Ba<sub>3</sub>Rh<sub>4</sub>Sb<sub>4</sub> (space group Immm, orthorhombic) by r2SCAN+rVV10 -> magnetisation μ<sub>0M</sub> 0.019 T, degree of spin polarisation at the Fermi energy -2 %
Cr<sub>2</sub>S<sub>2</sub>ICl (space group Pmm2, orthorhombic) by r2SCAN+rVV10 -> magnetisation μ<sub>0M</sub> 0.51 T
Rb<sub>2</sub>VI<sub>2</sub>Cl<sub>4</sub> (space group I4/mmm, tetragonal) by r2SCAN+U+rVV10 -> magnetisation μ<sub>0M</sub> 0.042 T
V11FeB8 (space group P2/m) by DFT-r2SCAN -> magnetisation μ<sub>0M</sub> 0.11 T, degree of spin polarisation at the Fermi energy 29 %
Sr<sub>3</sub>MgMn<sub>2</sub>O<sub>7</sub> (space group Pmm2, orthorhombic) by r2SCAN+U -> magnetisation μ<sub>0M</sub> 0.32 T, degree of spin polarisation at the Fermi energy 68 %
C<sub>16</sub>H<sub>18</sub>CuN<sub>4</sub>O<sub>12</sub> (space group P-1, triclinic) by r2SCAN+rVV10 -> magnetisation μ<sub>0M</sub> 0.026 T
Mn<sub>3</sub>CrSe<sub>8</sub> (space group R-3m, rhombohedral) by r2SCAN+rVV10 -> magnetisation μ<sub>0M</sub> 0.51 T, degree of spin polarisation at the Fermi energy 51 %
3R-cuprous ferrite by r2SCAN+U -> magnetisation μ<sub>0M</sub> 0.00 T, magnetic energy difference ΔE = E<sub>other</sub> − E<sub>FM</sub> (lowest-energy other order) -10 meV per magnetic atom; vs measured: saturation moment per atom = 1.25 μB (delafossite, rhombohedral, powder, in a saturating field, 8 K, pulsed-field magnetization)
CaCu5-type YCo<sub>5</sub> by DFT-r2SCAN -> magnetisation μ<sub>0M</sub> 1.12 T; vs measured: saturation magnetisation = 1.07 T
TlCuScF<sub>6</sub> (space group C2, monoclinic) by r2SCAN+U -> magnetisation μ<sub>0M</sub> 0.076 T
Rb4NaMn3Br12 (space group Im-3m) by r2SCAN+U+rVV10 -> magnetisation μ<sub>0M</sub> 0.27 T, degree of spin polarisation at the Fermi energy 100 %
CrSnF<sub>4</sub> (space group I4<sub>1</sub>md, tetragonal) by r2SCAN+U -> magnetisation μ<sub>0M</sub> 0.50 T
Fe2Zn (space group P-3m1) by DFT-r2SCAN -> magnetisation μ<sub>0M</sub> 1.53 T, degree of spin polarisation at the Fermi energy -30 %
NbWCr<sub>2</sub> (space group Fm-3m, cubic) by DFT-r2SCAN -> magnetisation μ<sub>0M</sub> 0.13 T, degree of spin polarisation at the Fermi energy -2 %
Ca<sub>3</sub>AuSb (space group P2<sub>1</sub>/m, monoclinic) by r2SCAN+rVV10 -> magnetisation μ<sub>0M</sub> 0.026 T, degree of spin polarisation at the Fermi energy 29 %
CeNb<sub>2</sub>VO<sub>8</sub> (space group Cmmm, orthorhombic) by r2SCAN+U -> magnetisation μ<sub>0M</sub> 0.23 T, degree of spin polarisation at the Fermi energy 100 %